DFT results

* Ba8Fe3N8 in C2/m: HSE06 hybrid DFT calculated band gap 0.00 eV
* trigonal PdSSe in P3m1, ultrathin sheet, 1L nanosheet: rev-vdW-DF2 calculated band gap 0.84 eV [lab value: bulk PdSSe (PdS2 type): band gap = 0.65 eV]
* monoclinic CNTaTi₃ in Cm: DFT (PBEsol) calculated band gap 0.00 eV
* triclinic CdDy₂Ge₄O₁₂ in P-1: HSE06 hybrid DFT (remark: 4f levels left out) calculated band gap 4.67 eV
* Ag3NbSeTe3 in Ima2: DD-RSH-CAM calculated band gap 2.11 eV
* orthorhombic AgNi₃ in Pmm2: HSE06 hybrid DFT calculated band gap 0.00 eV
* tetragonal Ga₂Pd₉V in P4/mmm: r2SCAN meta-GGA calculated band gap 0.00 eV
* chalcopyrite ZnGeAs2 in I-42d, +2.4% biaxial strain in the (110) plane: HSE06 hybrid DFT calculated band gap 0.66 eV [lab value: unstrained ZnGeAs2 (chalcopyrite, I-42d): band gap = 1.15 eV (300 K)]
* rhombohedral Bi₂S₂Te in R3m: HSE06 hybrid DFT calculated band gap 1.15 eV
* O₂Ti-II, uniaxial strain ∥ [010]: -1.2%: GFN1-xTB (tight binding) calculated band gap 2.01 eV [lab value: O2Ti (Pbcn): optical gap = 3.18 eV (nanostructure, roughly, taken as an indirect gap, at an unstated temperature, by EELS and diffuse reflectance, on a nanocrystalline powder)]
* monoclinic O₆PtSnSr₂ in P2₁/c: HSE06 hybrid DFT calculated band gap 2.23 eV
* trigonal CdPb₂S₂Se in P-3m1: HSE06 hybrid DFT calculated band gap 1.17 eV
* rhombohedral Mn₂S₃ in R-3c, external pressure of 6 GPa: HSE12 calculated band gap 0.00 eV
* triclinic F₆Zn in P-1: HSE06 hybrid DFT calculated band gap 3.70 eV
* rhombohedral Pd₉S₁₆Se₈Ti₁₂ in R-3m: r2SCAN meta-GGA calculated band gap 0.00 eV
* tetragonal AgAs₂Ga₃Se₂ in P-4m2: HSE06 hybrid DFT calculated band gap 0.99 eV
* tetragonal As₂CsRh₂ in I4/mmm: r2SCAN meta-GGA calculated band gap 0.00 eV
* trigonal Cl₆GaHfLi in P-31c: r2SCAN+rVV10 calculated band gap 2.84 eV
* ZrPd5Ga in P4/mmm: HSE06 hybrid DFT calculated band gap 0.00 eV
* orthorhombic GaMg₅Y₆ in Cmmm: r2SCAN meta-GGA calculated band gap 0.00 eV
* trigonal AlGaN₂ in P3m1, external pressure of 6 GPa: HSE06@PBE calculated band gap 4.47 eV
* Y2RhCu3 in Fmmm: r2SCAN meta-GGA calculated band gap 0.00 eV
* monoclinic AsPd₈S₂ in C2/m: r2SCAN meta-GGA calculated band gap 0.00 eV
* InSb2S4Cl in C2/m, on the r2SCAN+rVV10 structure: LC-ωPBE calculated band gap 6.54 eV [lab value: band gap = 1.8 eV (UV-vis diffuse reflectance)]
* rhombohedral Fr₄HgP₂ in R-3m: HSE06 hybrid DFT calculated band gap 0.96 eV
* rhombohedral AsP₃ in R3: DD-r2SCANH calculated band gap 1.53 eV
* tetragonal CsLiO₄W in I-4: evGW0@r2SCAN calculated band gap 7.45 eV
* monoclinic Ag₅BiSe₆ in C2/m: r2SCAN meta-GGA calculated band gap 0.00 eV
* monoclinic C₉H₈AgN₅O₃S₂ in P2₁: HSE06 hybrid DFT calculated band gap 3.92 eV
* orthorhombic Ge₂Sc in Cmcm, (001)-plane biaxial strain: -1.6%: DFT (PBEsol) calculated band gap 0.00 eV [lab value: unstrained Ge2Sc (Cmcm): band gap = 0 eV (a metal, no gap)]
* tetragonal HfNbTa in I4mm: PBEsol+DMFT calculated band gap 0.00 eV
* Al4As2O9 in Pbam: HSE06 hybrid DFT calculated band gap 5.23 eV